{"formula": "orthorhombic AmCr2LaO6", "sg": "Pmc2_1", "xc": "HSE06", "calculated band gap [eV]": 3.1}
{"formula": "WAlO4", "sg": "P21/c", "xc": "PET-MAD-S 1.6 (machine-learned potential)", "volume per atom [Å³/atom]": 10, "measured": "WAlO4 (C2/m): volume 9.78 Å³/atom (diffraction)"}
{"formula": "MoSTe on BiOI", "xc": "r2SCAN+rVV10 with HSE06 band edges", "remark": "unreliable, as it has next to no gap; this method failed a lab check: barrier for holes", "VBO (BiOI − MoSTe) [eV]": -1.82}
{"formula": "pyrophyllite dehydroxylate (Al2Si4O11)", "case": "fluorine atom occupying an oxygen lattice site, site 1a at 0 0 0", "xc": "r2SCAN+rVV10 with HSE06 band edges", "remark": "further charges may be stable", "emission FWHM at 300 K for hole capture in charge state -1 [eV]": 0.87}
{"formula": "rhombohedral SbSCl9", "sg": "R-3m", "xc": "r2SCAN+rVV10", "average Bader volume per Sb atom [Å³]": 12.1, "average Bader volume per S atom [Å³]": 13.5, "average Bader volume per Cl atom [Å³]": 29.2}
{"formula": "K2AuSbCl6", "sg": "P1", "xc": "HSE06", "calculated band gap [eV]": 3.8}
{"formula": "tetragonal Bi2HoO4Br", "sg": "P4/mmm", "xc": "r2SCAN", "highest polar longitudinal optical phonon frequency [cm-1]": 542}
{"formula": "BaZn2Bi2", "sg": "Pnma", "xc": "r2SCAN+rVV10", "average Bader volume per Ba atom [Å³]": 29.4, "average Bader volume per Zn atom [Å³]": 19.4, "average Bader volume per Bi atom [Å³]": 38.6}
{"formula": "cubic AlGaCo2", "sg": "Fm-3m", "xc": "PBEsol", "length of lattice vector a [angstrom]": 5.660, "density [g/cm^3]": 7.861, "mean NN distance [angstrom]": 2.451, "shortest interatomic distance [angstrom]": 2.451}
{"formula": "monoclinic HfInCuS3", "sg": "P2_1/m", "xc": "r2SCAN + SOC", "r2SCAN Eg w/ SOC [eV]": 0.84}
{"formula": "TlGdS2", "sg": "R-3m", "case": "at 300 K", "xc": "r2SCAN+rVV10", "median mean free path (MFP) of heat-conducting phonons [nm]": 12, "median group velocity of heat-carrying phonons [km/s]": 1.9, "median τ of heat-carrying phonons [ps]": 6.2}
{"formula": "Sr4GeSi3", "sg": "Pmm2", "xc": "r2SCAN", "Re εr at 633 nm wavelength": 13, "ε″(633 nm)": 7.4}
{"formula": "Ca2Cu3Ga4", "sg": "Fmmm", "xc": "r2SCAN", "reflectance (λ = 450 nm) [%]": 63, "reflectance (λ = 550 nm) [%]": 66, "reflectance (λ = 633 nm) [%]": 72, "reflectance (λ = 650 nm) [%]": 73}
{"formula": "YSc3In2N6", "sg": "P3m1", "xc": "PET-OMat-S (machine-learned potential)", "ΔHf [eV atom⁻¹]": -1.2}
{"formula": "triclinic C26H20N6", "sg": "P-1", "xc": "r2SCAN+rVV10", "density of states effective mass for electrons [m_e]": 7.2, "NC (300 K) [cm^-3]": 4.9e+20, "energy separation to the next conduction band [eV]": 0.00, "hole eff. mass [m_e]": 4.2, "effective hole mass for density of states calculations [m_e]": 3.9, "VB effective density of states at 300 K [cm^-3]": 1.9e+20}
{"formula": "tetragonal PtPdLa4", "sg": "P4/mcc", "xc": "r2SCAN", "cohesive energy Ec [eV atom⁻¹]": 4.91, "density [g/cm^3]": 8.05}
{"formula": "orthorhombic PdLu2O4", "sg": "Cmce", "xc": "r2SCAN", "r²SCAN bandgap excluding SOC [eV]": 0.75}
{"formula": "orthorhombic SnPd3Ti", "sg": "Cmcm", "xc": "r2SCAN", "reflectance (λ = 450 nm) [%]": 52, "reflectance (λ = 550 nm) [%]": 49, "reflectance (λ = 633 nm) [%]": 50, "reflectance (λ = 650 nm) [%]": 51}
{"formula": "V2O5", "sg": "C2/m", "case": "electrons", "xc": "r2SCAN + SOC", "thermoelectric power at 600 K and a carrier density of 1e+18 cm⁻³ [uV/K]": -738, "thermoelectric power at 600 K and a carrier density of 1e+19 cm⁻³ [uV/K]": -540, "thermoelectric power at 600 K and a carrier density of 1e+20 cm⁻³ [uV/K]": -343, "thermoelectric power at 600 K and a carrier density of 1e+21 cm⁻³ [uV/K]": -156}
{"formula": "cubic NiNb7", "sg": "Im-3m", "xc": "WC", "average DOS within approximately ±0.2 eV of the Fermi level [states/eV per atom]": 0.952}
{"formula": "orthorhombic AlIr2MgLa2", "sg": "Ibam", "xc": "r2SCAN", "bare conduction-electron plasma energy Ep [eV]": 3.52, "lowest bare plasma energy over all polarisations [eV]": 2.05, "position of the lowest plasmon resonance [eV]": 13.50, "−Re(ε)/Im(ε) at a wavelength of 633 nm": 0.19, "absorptance averaged over the solar spectrum in the opaque limit [%]": 41, "daylight transmittance of a 10 nm film [%]": 28}
{"formula": "monoclinic Be2Ge2As3P", "sg": "C2", "case": "at 600 K", "xc": "r2SCAN", "ω at 50% κph accumulation [cm-1]": 67, "ω at 90% κph accumulation [cm-1]": 119}
{"formula": "zinc blende BP", "case": "+4.5% shear strain between [110] and [001]", "xc": "SevenNet-0 (machine-learned potential)", "lowest zone-center optical phonon frequency (negative if imaginary) [cm-1]": 568.5}
{"formula": "monoclinic Sn6S5Te", "sg": "C2/m", "xc": "PBEsol", "volume per atom [Å³/atom]": 25}